Calculated properties

Crystal & Space group & System & lab value & Functional & Remark & Result \\
\hline
Zr$_5$As$_2$Te$_4$ & C2/m, No. 12 & - & - & r2SCAN & - & theoretical density 6.71 g/cc; energy relative to the most stable decomposition products 1 meV per atom; atomization energy per atom 5.11 eV per atom; N(E$_F$) 0.57 per eV per atom \\
ZnSiAs$_2$ & Pna2$_1$, No. 33 & - & ZnSiAs2 (chalcopyrite, I-42d): density = 4.7 g/cm³ & r2SCAN & - & theoretical density 4.701 g/cc; average nearest-neighbor distance 2.375 angstrom; lattice parameter a 6.739 angstrom; b-axis length 7.892 angstrom; c-axis lattice parameter 6.464 angstrom; mean interatomic distance between zinc and its 4 nearest neighbouring atoms 2.455 angstrom \\
amorphous Si67Al33 oxynitride with 38% N & - & - & - & r2SCAN+rVV10 & a learned potential made the glass & mass per unit volume 2.82 g/cc \\
La3RhSn & Pnma & - & - & r2SCAN & - & theoretical density 6.90 g/cc; atomization energy per atom 4.90 eV per atom; N(E$_F$) 0.73 per eV per atom \\
La$_2$Ce$_2$Au$_3$Ga & Pmm2, No. 25 & 1/1 SL & - & PBEsol & - & theoretical density 9.883 g/cc; average nearest-neighbor distance 3.020 angstrom; lattice parameter a 3.858 angstrom; b-axis length 4.633 angstrom; c-axis lattice parameter 11.46 angstrom; mean interatomic distance between lanthanum and its 7 nearest neighbouring atoms 3.150 angstrom \\
As$_2$Te$_2$Se & C2/m, No. 12 & - & - & r2SCAN+D4 & - & theoretical density 5.73 g/cc; energy relative to the most stable decomposition products -4 meV per atom \\
CsNaTa$_2$O$_6$ & Fm$\bar{3}$m, No. 225 & - & - & HSE06 & - & theoretical density 7.810 g/cc; average nearest-neighbor distance 2.180 angstrom; lattice parameter a 8.052 angstrom; average distance from the Cs site to its 12 nearest neighbors 2.847 angstrom \\
Ca$_2$OPo & P4/nmm, No. 129 & - & - & r2SCAN & - & theoretical density 5.280 g/cc; average nearest-neighbor distance 2.528 angstrom; lattice parameter a 4.571 angstrom; c-axis lattice parameter 9.185 angstrom; average distance from the Ca site to its first coordination shell 2.359 angstrom \\
Ni7PdSi8 & P-1 & - & - & r2SCAN & - & theoretical density 6.27 g/cc; energy relative to the most stable decomposition products 21 meV per atom; atomization energy per atom 5.09 eV per atom; N(E$_F$) 0.27 per eV per atom \\
CuAgAsP$_3$ & P2$_1$/c, No. 14 & - & - & r2SCAN+rVV10 & - & theoretical density 5.18 g/cc; energy relative to the most stable decomposition products 55 meV per atom; atomization energy per atom 3.55 eV per atom \\
AlMo$_3$O$_6$ & P$\bar{1}$, No. 2 & - & - & r2SCAN & - & theoretical density 6.50 g/cc; energy relative to the most stable decomposition products 140 meV per atom; atomization energy per atom 5.86 eV per atom \\
a-Ge$_{21}$Te$_{79}$ & - & - & - & r2SCAN+rVV10 & a learned potential made the glass & density (d) 5.487 g/cc; Young's modulus 20.023 GPa; average CN 2.560; average bond length 2.719 angstrom; formation energy per atom (E$_{form}$) 0.083 eV per atom \\
WBe$_2$C$_2$ & P$\bar{3}$m1, No. 164 & - & - & r2SCAN & - & theoretical density 9.16 g/cc; energy relative to the most stable decomposition products 186 meV per atom; atomization energy per atom 6.22 eV per atom; N(E$_F$) 0.20 per eV per atom \\
BaAg2S2 & P-3m1 & - & a = 4.386, c = 7.194 Å (X-ray diffraction) & PBEsol & - & theoretical density 6.071 g/cc; average nearest-neighbor distance 2.708 angstrom; lattice parameter a 4.301 angstrom; c-axis lattice parameter 7.122 angstrom; average distance from the Ba site to its 6 nearest neighbors 3.091 angstrom \\
Sr2Pt4Ga3Si & P-4m2 & - & - & r2SCAN & elastically unstable & theoretical density 10.2 g/cc \\
MnScIrO$_6$ & P$\bar{3}$1c, No. 163 & - & - & r2SCAN+U & - & theoretical density 6.87 g/cc \\